DFT results

Calculations on ZnInAlS4 (space group I-4) with r²SCAN yield a shear modulus μ of 25 GPa and a Young's modulus E of 63 GPa.

With r²SCAN, we obtain for CaTi4Ir5 (space group P4/mmm) a shear modulus μ of 77.9 GPa, a Young's modulus E of 205 GPa, a Poisson ratio (ν) of 0.32, a crystallographic density Dx of 12.5 g/cm³, a modulus of hydrostatic compression of 186 GPa and an A^U of 0.10.

Calculations on Mg2Al4ZrSiN8 (space group Pm) with r²SCAN yield a shear modulus μ of 107 GPa and a Young's modulus E of 271 GPa.

With r²SCAN+rVV10, we obtain for the strontium zirconium selenide SrZr4Se8 (space group R-3m) a shear modulus μ of 26.4 GPa, a Young's modulus E of 64.5 GPa, a Poisson ratio (ν) of 0.22, a crystallographic density Dx of 5.00 g/cm³, a modulus of hydrostatic compression of 34.4 GPa and an A^U of 1.6.

With r²SCAN, we obtain for the titanium vanadium telluride Ti2VTe4 (space group Cm) a shear modulus μ of 32.0 GPa, a Young's modulus E of 79.3 GPa, a Poisson ratio (ν) of 0.24, a crystallographic density Dx of 6.19 g/cm³, a modulus of hydrostatic compression of 50.5 GPa and an A^U of 0.56.

With r²SCAN+rVV10, we obtain for LaSbTe (space group Pnma) a shear modulus μ of 35.8 GPa, a Young's modulus E of 88.5 GPa, a Poisson ratio (ν) of 0.24, a crystallographic density Dx of 6.87 g/cm³, a modulus of hydrostatic compression of 55.6 GPa and an A^U of 0.54.

Calculations on the zinc indium rhodium oxide ZnInRhO4 (space group Imma) with r²SCAN yield a shear modulus μ of 58.2 GPa, a Young's modulus E of 157 GPa, a Poisson ratio (ν) of 0.35, a crystallographic density Dx of 6.96 g/cm³, a modulus of hydrostatic compression of 173 GPa and an A^U of 0.11.

With r²SCAN+U, we obtain for Na2CoSi4O10 (space group P-1) a shear modulus μ of 36.4 GPa, a Young's modulus E of 89.5 GPa, a Poisson ratio (ν) of 0.23, a crystallographic density Dx of 2.89 g/cm³, a modulus of hydrostatic compression of 44.0 GPa and an A^U of 1.8.

Calculations on the calcium platinum germanide Ca2PtGe3 (space group P6/mmm) with r²SCAN yield a shear modulus μ of 45 GPa and a Young's modulus E of 111 GPa.

With r²SCAN, we obtain for the Pt-Ti-Ga compound Pt2TiGa (space group P63/mmc) a shear modulus μ of 59.6 GPa, a Young's modulus E of 163 GPa, a Poisson ratio (ν) of 0.36, a crystallographic density Dx of 13.2 g/cm³, a modulus of hydrostatic compression of 200 GPa and an A^U of 0.92.

With r²SCAN, we obtain for the lutetium beryllium silicide Lu3Be2Si3 (space group Cmcm) a shear modulus μ of 75.6 GPa and a Young's modulus E of 180 GPa.

Calculations on YSc2Zr (space group C2/m) with r²SCAN yield a shear modulus μ of 28.6 GPa, a Young's modulus E of 72.7 GPa, a Poisson ratio (ν) of 0.27, a crystallographic density Dx of 4.21 g/cm³, a modulus of hydrostatic compression of 52.3 GPa and an A^U of 0.46.

Calculations on the Re-Fe compound Re2Fe7 (space group P-3m1) with r²SCAN yield a shear modulus μ of 81 GPa and a Young's modulus E of 218 GPa.

With r²SCAN, we obtain for PdPtCu2 (space group Cmmm) a shear modulus μ of 56.0 GPa, a Young's modulus E of 153 GPa, a Poisson ratio (ν) of 0.37, a crystallographic density Dx of 13.3 g/cm³, a modulus of hydrostatic compression of 194 GPa and an A^U of 2.7.

Calculations on YCu3O2(SeO3)2Cl (space group Pmmn) with r²SCAN yield a shear modulus μ of 35.4 GPa, a Young's modulus E of 94.3 GPa, a Poisson ratio (ν) of 0.33, a crystallographic density Dx of 4.80 g/cm³, a modulus of hydrostatic compression of 93.8 GPa and an A^U of 0.11.

With r²SCAN+rVV10, we obtain for Sr5Sb4 (space group Cmce) a shear modulus μ of 19.9 GPa, a Young's modulus E of 50.4 GPa, a Poisson ratio (ν) of 0.27, a crystallographic density Dx of 4.84 g/cm³, a modulus of hydrostatic compression of 36.5 GPa and an A^U of 0.71.

Calculations on the Ta-Pd-Pt compound Ta2Pd4Pt (space group C2/m) with r²SCAN yield a shear modulus μ of 82.9 GPa, a Young's modulus E of 223 GPa, a Poisson ratio (ν) of 0.34, a crystallographic density Dx of 15.1 g/cm³, a modulus of hydrostatic compression of 235 GPa and an A^U of 0.93.

Calculations on the strontium yttrium oxide SrY2O4 (space group Pnma) with r²SCAN yield a shear modulus μ of 68 GPa and a Young's modulus E of 173 GPa. In the lab, it shows a shear modulus of 64 GPa (polycrystal, 99% dense, ultrasonic pulse-echo) and a Young's modulus of 162 GPa (CaFe2O4 type, orthorhombic, ceramic, 298 K, about 99% dense, ultrasonic pulse-echo).

Calculations on Zr3Te2S4 (space group P3m1) with r²SCAN+rVV10 yield a shear modulus μ of 21 GPa and a Young's modulus E of 52 GPa.

With r²SCAN+rVV10, we obtain for the dysprosium bismuth selenide DyBiSe3 (space group Pnma) a shear modulus μ of 27 GPa and a Young's modulus E of 69 GPa.

With r²SCAN+rVV10, we obtain for the Ba-Ca-Bi compound Ba2CaBi2 (space group Pnma) a shear modulus μ of 16 GPa and a Young's modulus E of 40 GPa.

With r²SCAN, we obtain for the Pd-Cu-In compound Pd2CuIn (space group I4/mmm) a shear modulus μ of 51.5 GPa, a Young's modulus E of 139 GPa, a Poisson ratio (ν) of 0.35, a crystallographic density Dx of 10.7 g/cm³, a modulus of hydrostatic compression of 154 GPa and an A^U of 0.96.

With r²SCAN, we obtain for Ba3MgSb2O9 (space group P-3m1) a shear modulus μ of 89.8 GPa, a Young's modulus E of 220 GPa, a Poisson ratio (ν) of 0.23, a crystallographic density Dx of 6.68 g/cm³, a modulus of hydrostatic compression of 135 GPa and an A^U of 0.22.

Calculations on the Ag-In compound Ag8In3 (space group C2/m) with r²SCAN yield a shear modulus μ of 21.3 GPa, a Young's modulus E of 59.3 GPa, a Poisson ratio (ν) of 0.39, a crystallographic density Dx of 9.86 g/cm³, a modulus of hydrostatic compression of 90.4 GPa and an A^U of 3.8.

With r²SCAN+U, we obtain for FeGaF6 (space group R-3) a shear modulus μ of 44 GPa and a Young's modulus E of 92 GPa.

Calculations on LiSbTeO6 (space group P-31c) with r²SCAN yield a shear modulus μ of 34 GPa and a Young's modulus E of 87 GPa.

Calculations on tetragonal MnFeAs (space group P4/nmm) with r²SCAN yield a shear modulus μ of 52 GPa and a Young's modulus E of 132 GPa.

Calculations on the iron aluminum boride Fe2AlB2 (space group P4/mbm) with r²SCAN yield a shear modulus μ of 174 GPa, a Young's modulus E of 425 GPa, a Poisson ratio (ν) of 0.22, a crystallographic density Dx of 6.05 g/cm³, a modulus of hydrostatic compression of 255 GPa and an A^U of 0.02. In the lab, Fe2AlB2 (Cmmm) shows a shear modulus of 107.7 GPa (298 K, mechanical resonance), a Young's modulus of 264.5 GPa (298 K, mechanical resonance), a Poisson's ratio of 0.23 (polycrystal, 298 K, resonance) and a bulk modulus of 162.4 GPa (298 K, mechanical resonance).

Calculations on the mercury cadmium selenide HgCdSe2 (space group P-4m2) with r²SCAN+rVV10 yield a shear modulus μ of 13.4 GPa, a Young's modulus E of 37.1 GPa, a Poisson ratio (ν) of 0.38, a crystallographic density Dx of 6.81 g/cm³, a modulus of hydrostatic compression of 53.6 GPa and an A^U of 1.4.

Calculations on CrPt2Zn (space group I4/mmm) with r²SCAN yield a shear modulus μ of 90.3 GPa, a Young's modulus E of 235 GPa, a Poisson ratio (ν) of 0.30, a crystallographic density Dx of 14.7 g/cm³, a modulus of hydrostatic compression of 196 GPa and an A^U of 0.55.

Calculations on SrNi2(PO4)2 (space group P-1) with r²SCAN+U yield a shear modulus μ of 47.6 GPa, a Young's modulus E of 121 GPa, a Poisson ratio (ν) of 0.28, a crystallographic density Dx of 4.37 g/cm³, a modulus of hydrostatic compression of 83.6 GPa and an A^U of 0.99.

Calculations on the Mn-Ga-Al compound MnGa2Al6 (space group P-62m) with r²SCAN yield a shear modulus μ of 33.7 GPa, a Young's modulus E of 89.5 GPa, a Poisson ratio (ν) of 0.33, a crystallographic density Dx of 4.21 g/cm³, a modulus of hydrostatic compression of 85.9 GPa and an A^U of 0.08.